Simulation summary

We ran DFT-r2SCAN on λ-LaBO3 and found that its atomic volume is 12 A^3/atom. Experiment gives it a volume of 12.52 Å³/atom (diffraction).

We ran TM on Ti3Nb3Al2C4 in P-3m1 and found that its atomic volume is 13 A^3/atom.

When NaFeP in P4/nmm (at 3 GPa) is calculated with DFT-r2SCAN, the atomic volume is 15 A^3/atom.

When SrO2 in Pa-3 is calculated with r2SCAN+D4, the atomic volume is 16 A^3/atom. In experiments on SrO2 (I4/mmm), the volume is 13.76 Å³/atom (diffraction).